YSc₂ZnO in P4/mmm
functional: r²SCAN
field gradient Vzz (Zn): 1.34 ×10²¹ V/m²
field gradient's asymmetry (Zn): 0.00
quadrupole coupling size (Zn): 3.95 MHz
highest NQR line (Zn): 1.19 MHz
field gradient Vzz (O): -0.95 ×10²¹ V/m²
field gradient's asymmetry (O): 0.00

Zr₃Nb₃Ir₂ in Pmm2, applied [100]–[001] shear of +2.25%
functional: r²SCAN
density of states within about 0.2 eV of the Fermi level: 0.811 states/eV per atom
energy relative to the unstrained cell: 1.252 meV/atom
shear stress: 0.990 GPa

MgFeTi₄O₁₀ in Amm2, (011) surface
functional: r²SCAN
surface energy: 0.9 J/m2

K₃Ac₃NpS₈ in R-3m
functional: r2SCAN+rVV10
electron density of states mass: 7.8 m_e
effective density of conduction states at 300 K: 5.5e+20 per cm³
distance to the next conduction band of its spin: 0.00 eV
hole mass: 7.6 m_e
hole density of states mass: 5.7 m_e
effective density of valence states at 300 K: 3.4e+20 per cm³

tetragonal sodium borohydride in P4₂/nmc, Si_B
functional: HSE06
remark: further charges may be stable
transition level above valence band (+1/-1): 5.19 eV
transition level below conduction band (+1/-1): 2.43 eV

CaPbTe2 in R-3m
functional: r²SCAN
volume: 34 Å³/atom

NiPdNbTe₃ in P2₁/m
functional: r2SCAN+rVV10
absorption of a small sphere in water (400 to 700 nm): 13 μm²/μm³
absorption of a small sphere in water (700 to 1350 nm): 5.4 μm²/μm³

CuZnP in R3m
functional: r²SCAN
shear modulus: 28.8 GPa
Young's modulus: 78.1 GPa
Poisson ratio: 0.36
density: 5.51 g/cm³
hydrostatic bulk modulus: 86.3 GPa
universal anisotropy index: 3.5

HfTi₄Mn₂ in R-3m
functional: r²SCAN
largest atomic moment: 1.69 μB
magnetisation: 0.00 T
size of the spin polarisation at Fermi level: 0.00 %
lead of parallel spins over the best other order: -8 meV per magnetic atom

Y₂Rh₅ZnB₂ in P4/mbm
functional: r²SCAN
interband ε2 (0.5 eV): 43
interband ε2 (0.75 eV): 26
interband ε2 (1 eV): 31
interband ε2 (1.25 eV): 23
interband ε2 (1.5 eV): 20
interband ε2 (2 eV): 19

delafossite PdCoO₂, (10-10)-plane biaxial strain: +1.6%
functional: r²SCAN
remark: without LO-TO splitting
highest zone-center phonon frequency: 682 cm-1
lab value: unstrained PdCoO2 (delafossite, R-3m): highest zone-centre phonon = 730 cm⁻¹ (single crystal)

AuZn₂ in Pnma
functional: r²SCAN
states at the Fermi level per eV per atom of its element (Au 5d): 0.050
states at the Fermi level per eV per atom of its element (Zn 3d): 0.005